GW (G0W0 from r2SCAN) run on Sr2InTaO6 (I4/m) finished: calculated minimum direct band gap = 6.57 eV, QP weight at the VBM = 0.77, renormalisation factor Z at the conduction-band minimum = 0.82, calculated band-gap energy (incl. SOC) = 6.51 eV, calculated direct band gap with SOC = 6.51 eV; vs experiment: Sr2InTaO6 (P21/c): band gap = 3.84 eV (powder, diffuse reflectance)
r2SCAN+rVV10 run on Ba2AgUS5 (Cmc21) finished: calculated minimum direct band gap = 0.56 eV, calculated band-gap energy (incl. SOC) = 0.36 eV
HSE06 hybrid DFT run on K₃SmF₆ (P2₁/c) (remark: 4f levels left out) finished: calculated minimum direct band gap = 8.67 eV
HSE06 hybrid DFT run on Li₄RhGeO₆ (C2) finished: calculated minimum direct band gap = 1.72 eV
HSE06 hybrid DFT run on Tl₂BiNpO₈ (Cmmm) finished: calculated minimum direct band gap = 0.66 eV
HSE06 hybrid DFT run on Au₂S (Cmcm) finished: calculated minimum direct band gap = 1.12 eV, calculated band-gap energy (incl. SOC) = 0.87 eV, calculated direct band gap with SOC = 1.02 eV
HSE06 hybrid DFT run on CuHg2AlS4 (I-4) finished: calculated minimum direct band gap = 1.34 eV, calculated band-gap energy (incl. SOC) = 1.32 eV
HSE06 hybrid DFT run on CsWSbO6 (Ima2) finished: calculated minimum direct band gap = 4.62 eV, calculated band-gap energy (incl. SOC) = 4.35 eV, calculated direct band gap with SOC = 4.49 eV
r2SCAN+U run on Tl4FeF6 (P4/mnc) finished: calculated minimum direct band gap = 1.45 eV, calculated band-gap energy (incl. SOC) = 1.32 eV
HSE06 hybrid DFT run on ZnIn2GeN4 (I-42m) finished: calculated minimum direct band gap = 1.54 eV
HSE06 hybrid DFT run on C₂H₆KO₆P (P2₁/c) finished: calculated minimum direct band gap = 7.05 eV, calculated band-gap energy (incl. SOC) = 7.00 eV
HSE06 hybrid DFT run on GdNpPO (Pmc2₁) finished: calculated minimum direct band gap = 0.42 eV
r2SCAN+rVV10 run on C₂₀H₄₀Cl₂CoN₈O₆ (P-1) finished: calculated minimum direct band gap = 1.78 eV
LAK run on Ba₃Dy₂P₄S₁₆ (Pbcn), on the r2SCAN structure (remark: 4f levels left out) finished: calculated minimum direct band gap = 2.96 eV
HSE06 hybrid DFT run on Na2Cd(SO4)2·2H2O (P21/c) finished: calculated minimum direct band gap = 6.30 eV, calculated band-gap energy (incl. SOC) = 6.15 eV
HSE06 hybrid DFT run on C₁₆H₁₈OS (P-1) finished: calculated minimum direct band gap = 4.93 eV, calculated band-gap energy (incl. SOC) = 4.91 eV
HSE06 hybrid DFT run on Hg₃BeSe₄ (I-42m) finished: calculated minimum direct band gap = 0.76 eV
HSE06 hybrid DFT run on BaTa2O6 (P-31m) finished: calculated minimum direct band gap = 6.12 eV, calculated band-gap energy (incl. SOC) = 5.94 eV, density ρ = 7.01 g cm⁻³, formation energy with respect to competing phases = -54 meV atom⁻¹; vs experiment: BaTa2O6 (hexagonal, P6/mmm): density = 7.65 g/cm³ (experimental density); BaTa2O6 (orthorhombic): band gap = 4.1 eV; BaTa2O6 (tetragonal, P4/mbm): band gap = 3.8 eV
HSE06 hybrid DFT run on BiCm₃O₃ (C2/m) finished: calculated minimum direct band gap = 0.56 eV
HSE06 hybrid DFT run on Sr₃PBr₃ (I4₁32) finished: calculated minimum direct band gap = 2.74 eV, calculated band-gap energy (incl. SOC) = 2.71 eV
HSE06 hybrid DFT run on CsCrP₂TeS₆ (C2) finished: calculated minimum direct band gap = 2.74 eV, calculated band-gap energy (incl. SOC) = 2.62 eV
LC-ωPBE run on Cs₂CdGe₃S₈ (P2₁2₁2₁), on the r2SCAN+rVV10 structure finished: calculated minimum direct band gap = 8.45 eV; vs experiment: band gap = 3.38 eV (orthorhombic)
HSE06 hybrid DFT run on Na₂CdPdF₆ (P2₁/c) finished: calculated minimum direct band gap = 3.87 eV, calculated band-gap energy (incl. SOC) = 3.81 eV
HSE06 hybrid DFT run on LiBaCaNbO₅ (P4/nmm) finished: calculated minimum direct band gap = 4.46 eV, density ρ = 4.90 g cm⁻³, formation energy with respect to competing phases = 82 meV atom⁻¹
HSE06 hybrid DFT run on CsNaNpF₆ (P-31c) finished: calculated minimum direct band gap = 4.23 eV
HSE06 hybrid DFT run on LiCaAs (Pnma) finished: calculated minimum direct band gap = 1.83 eV, density ρ = 3.29 g cm⁻³, formation energy with respect to competing phases = -81 meV atom⁻¹
r2SCAN meta-GGA run on CaHfO₃ (I4/mcm) finished: calculated minimum direct band gap = 4.72 eV, calculated band-gap energy (incl. SOC) = 4.60 eV
HSE06 hybrid DFT run on TbAlTeO₆ (P312) (remark: 4f levels left out) finished: calculated minimum direct band gap = 5.76 eV, calculated band-gap energy (incl. SOC) = 5.47 eV, calculated direct band gap with SOC = 5.76 eV
HSE06 hybrid DFT run on CaBiCrO₅ (P2₁/c) finished: calculated minimum direct band gap = 2.28 eV, calculated band-gap energy (incl. SOC) = 2.20 eV
r2SCAN meta-GGA run on YSeF (P-6m2) finished: calculated minimum direct band gap = 1.88 eV
HSE06 hybrid DFT run on Cs₂WSe₄ (Pnma) finished: calculated minimum direct band gap = 2.26 eV
HSE06 hybrid DFT run on MgSb₂F₁₂ (P-1) finished: calculated minimum direct band gap = 7.05 eV, calculated band-gap energy (incl. SOC) = 7.05 eV, calculated direct band gap with SOC = 7.05 eV